Calculated properties

LaVO₄ (space group Pban) by GGA-PBEsol -> lowest zone-center optical phonon frequency (negative if imaginary) 92.63 1/cm, Cp at 300 K 115.38 J/(mol K), third-law entropy at 298.15 K 122.52 J/(mol K)
HfZrB4 (space group Pmmm) by PET-OMAD-S (machine-learned potential) -> lowest zone-center optical phonon frequency (negative if imaginary) 187.8 1/cm, average linear CTE at 300 K 5.117 ppm/K, mean Gruneisen parameter ⟨γ⟩ (300 K) 1.252, Cp at 300 K 100.62 J/(mol K), third-law entropy at 298.15 K 84.06 J/(mol K)
Cu3NbSe2Te2 (space group Cmm2) by r²SCAN -> lowest zone-center optical phonon frequency (negative if imaginary) 53.31 1/cm, average linear CTE at 300 K 13.44 ppm/K, mean Gruneisen parameter ⟨γ⟩ (300 K) 0.921, Cp at 300 K 192.00 J/(mol K), third-law entropy at 298.15 K 299.68 J/(mol K)
WC-type NbN (space group P-6m2) by r²SCAN -> lowest zone-center optical phonon frequency (negative if imaginary) 520.6 1/cm, average linear CTE at 300 K 4.258 ppm/K, CTE perpendicular to c at 300 K 4.441 ppm/K, linear thermal expansion coefficient parallel to the c axis at 300 K 3.894 ppm/K, mean Gruneisen parameter ⟨γ⟩ (300 K) 1.515, Cp at 300 K 36.76 J/(mol K); vs experimental value: NbN (cubic, Fm-3m): linear thermal expansion coefficient = 10.1 10⁻⁶/K (293 to 1273 K); NbN (fcc, Fm-3m): linear thermal expansion coefficient = 10.1 10⁻⁶/K; NbN (phase not stated): heat capacity = 10.3 cal/(mol K) (298 K)
InGa₂Al₂P₅ (space group Imm2) by PET-OMAD-S (machine-learned potential) -> lowest zone-center optical phonon frequency (negative if imaginary) 60.90 1/cm, average linear CTE at 300 K 3.672 ppm/K, mean Gruneisen parameter ⟨γ⟩ (300 K) 0.502, Cp at 300 K 216.5 J/(mol K), third-law entropy at 298.15 K 264.7 J/(mol K)
NiCu2Zn (space group P4/mmm) by PET-OMAD-S (machine-learned potential) -> lowest zone-center optical phonon frequency (negative if imaginary) 167.2 1/cm, average linear CTE at 300 K 14.43 ppm/K, mean Gruneisen parameter ⟨γ⟩ (300 K) 2.011, Cp at 300 K 96.08 J/(mol K), third-law entropy at 298.15 K 123.36 J/(mol K)
MgSiPAs (space group I2₁2₁2₁) by r²SCAN -> lowest zone-center optical phonon frequency (negative if imaginary) 104.0 1/cm, average linear CTE at 300 K 3.785 ppm/K, mean Gruneisen parameter ⟨γ⟩ (300 K) 0.506, Cp at 300 K 85.84 J/(mol K), third-law entropy at 298.15 K 99.88 J/(mol K)
Ga₅P₂As₂Sb (space group I4̄m2) by PET-OMAD-S (machine-learned potential) -> lowest zone-center optical phonon frequency (negative if imaginary) 51.93 1/cm, average linear CTE at 300 K 5.802 ppm/K, mean Gruneisen parameter ⟨γ⟩ (300 K) 0.680, Cp at 300 K 230.3 J/(mol K), third-law entropy at 298.15 K 329.6 J/(mol K)
MgCd3 (space group Pm-3m) by r²SCAN -> lowest zone-center optical phonon frequency (negative if imaginary) 74.98 1/cm, average linear CTE at 300 K 26.10 ppm/K, mean Gruneisen parameter ⟨γ⟩ (300 K) 2.265, Cp at 300 K 103.68 J/(mol K), third-law entropy at 298.15 K 184.16 J/(mol K); vs experimental value: MgCd3 (P63/mmc): heat capacity = 28.24 cal/(mol K) (298 K)
PdAl₂ (space group Fm3̄m) by PET-OMAD-S (machine-learned potential) -> lowest zone-center optical phonon frequency (negative if imaginary) 244.7 1/cm, average linear CTE at 300 K 6.302 ppm/K, mean Gruneisen parameter ⟨γ⟩ (300 K) 1.040, Cp at 300 K 68.55 J/(mol K), third-law entropy at 298.15 K 83.13 J/(mol K)
CoAsTe (space group Pmn2₁) by PET-OMAD-S (machine-learned potential) -> lowest zone-center optical phonon frequency (negative if imaginary) 108.3 1/cm, average linear CTE at 300 K 8.307 ppm/K, mean Gruneisen parameter ⟨γ⟩ (300 K) 1.359, Cp at 300 K 70.29 J/(mol K), third-law entropy at 298.15 K 90.93 J/(mol K)
HfNb₃CN₃ (space group Pm3̄m) by GGA-PBEsol -> lowest zone-center optical phonon frequency (negative if imaginary) 133.4 1/cm, average linear CTE at 300 K 7.373 ppm/K, mean Gruneisen parameter ⟨γ⟩ (300 K) 2.345, Cp at 300 K 160.08 J/(mol K), third-law entropy at 298.15 K 178.40 J/(mol K)
Mg₃Ca (space group Fm3̄m) by GGA-PBEsol -> lowest zone-center optical phonon frequency (negative if imaginary) 166.0 1/cm, average linear CTE at 300 K 24.93 ppm/K, mean Gruneisen parameter ⟨γ⟩ (300 K) 1.511, Cp at 300 K 99.36 J/(mol K), third-law entropy at 298.15 K 138.24 J/(mol K)
B₂PN (space group R3m) by r²SCAN -> lowest zone-center optical phonon frequency (negative if imaginary) 307.6 1/cm, average linear CTE at 300 K 5.122 ppm/K, CTE perpendicular to c at 300 K 7.081 ppm/K, linear thermal expansion coefficient parallel to the c axis at 300 K 1.203 ppm/K, mean Gruneisen parameter ⟨γ⟩ (300 K) 1.399, Cp at 300 K 52.32 J/(mol K)
ordered Ta₀.₅Nb₀.₅As (space group Imm2) by GGA-PBEsol -> lowest zone-center optical phonon frequency (negative if imaginary) 134.0 1/cm, average linear CTE at 300 K 6.022 ppm/K, mean Gruneisen parameter ⟨γ⟩ (300 K) 1.480, Cp at 300 K 46.30 J/(mol K), third-law entropy at 298.15 K 57.28 J/(mol K)
Hf₄CN₃ (space group Cmmm) by GGA-PBEsol -> lowest zone-center optical phonon frequency (negative if imaginary) 113.1 1/cm, average linear CTE at 300 K 5.811 ppm/K, mean Gruneisen parameter ⟨γ⟩ (300 K) 1.753, Cp at 300 K 157.28 J/(mol K), third-law entropy at 298.15 K 167.28 J/(mol K)
HfCuGaAl (space group Pmmm) by GGA-PBEsol -> lowest zone-center optical phonon frequency (negative if imaginary) 105.1 1/cm, average linear CTE at 300 K 12.15 ppm/K, mean Gruneisen parameter ⟨γ⟩ (300 K) 1.845, Cp at 300 K 96.52 J/(mol K), third-law entropy at 298.15 K 135.12 J/(mol K)
Mg6In2N (space group Fm-3m) by GGA-PBEsol -> lowest zone-center optical phonon frequency (negative if imaginary) 87.03 1/cm, average linear CTE at 300 K 19.26 ppm/K, mean Gruneisen parameter ⟨γ⟩ (300 K) 1.539, Cp at 300 K 212.85 J/(mol K), third-law entropy at 298.15 K 274.32 J/(mol K)
AlN (space group R3m) by PET-OMAD-S (machine-learned potential) -> lowest zone-center optical phonon frequency (negative if imaginary) 132.3 1/cm, average linear CTE at 300 K 3.344 ppm/K, CTE perpendicular to c at 300 K 3.000 ppm/K, linear thermal expansion coefficient parallel to the c axis at 300 K 4.031 ppm/K, mean Gruneisen parameter ⟨γ⟩ (300 K) 0.801, Cp at 300 K 30.82 J/(mol K); vs experimental value: AlN (P63mc): linear thermal expansion coefficient = 4.6 10⁻⁶/K (98% AlN ceramic), linear thermal expansion coefficient = 5.3 10⁻⁶/K (in the basal plane, 293 to 1073 K), heat capacity = 30.4 J/(mol K) (ceramic, 98-99.8% purity); AlN (hexagonal, P63mc): linear thermal expansion coefficient = 4.2 10⁻⁶/K (along c)
KSrMg₄ (space group F4̄3m) by PET-OMAD-S (machine-learned potential) -> lowest zone-center optical phonon frequency (negative if imaginary) 115.1 1/cm, average linear CTE at 300 K 27.77 ppm/K, mean Gruneisen parameter ⟨γ⟩ (300 K) 1.381, Cp at 300 K 149.70 J/(mol K), third-law entropy at 298.15 K 233.46 J/(mol K)
BaBi2O6 (space group P-31m) by GGA-PBEsol -> lowest zone-center optical phonon frequency (negative if imaginary) 84.66 1/cm, average high-frequency dielectric constant 4.386, average linear CTE at 300 K 5.512 ppm/K, mean Gruneisen parameter ⟨γ⟩ (300 K) 0.577, Cp at 300 K 184.23 J/(mol K), third-law entropy at 298.15 K 232.38 J/(mol K)
BaO (space group P6₃/mmc) by GGA-PBEsol -> lowest zone-center optical phonon frequency (negative if imaginary) 75.69 1/cm, average linear CTE at 300 K 9.629 ppm/K, CTE perpendicular to c at 300 K 5.395 ppm/K, linear thermal expansion coefficient parallel to the c axis at 300 K 18.10 ppm/K, mean Gruneisen parameter ⟨γ⟩ (300 K) 1.136, Cp at 300 K 46.80 J/(mol K); vs experimental value: BaO (Fm-3m): linear thermal expansion coefficient = 12.8 10⁻⁶/K, linear thermal expansion coefficient = 17.8 10⁻⁶/K (mean), Grüneisen parameter = 1.56, heat capacity = 47.3 J/(mol K) (298.15 K)
Sc₄YN₅ (space group I4/m) by GGA-PBEsol -> lowest zone-center optical phonon frequency (negative if imaginary) 200.6 1/cm, average linear CTE at 300 K 8.440 ppm/K, CTE perpendicular to c at 300 K 7.933 ppm/K, linear thermal expansion coefficient parallel to the c axis at 300 K 9.455 ppm/K, mean Gruneisen parameter ⟨γ⟩ (300 K) 1.860, Cp at 300 K 197.0 J/(mol K)
K₂AuBi (space group Cmcm) by GGA-PBEsol -> lowest zone-center optical phonon frequency (negative if imaginary) 18.97 1/cm, average linear CTE at 300 K 34.86 ppm/K, mean Gruneisen parameter ⟨γ⟩ (300 K) 1.356, Cp at 300 K 102.48 J/(mol K), third-law entropy at 298.15 K 212.84 J/(mol K)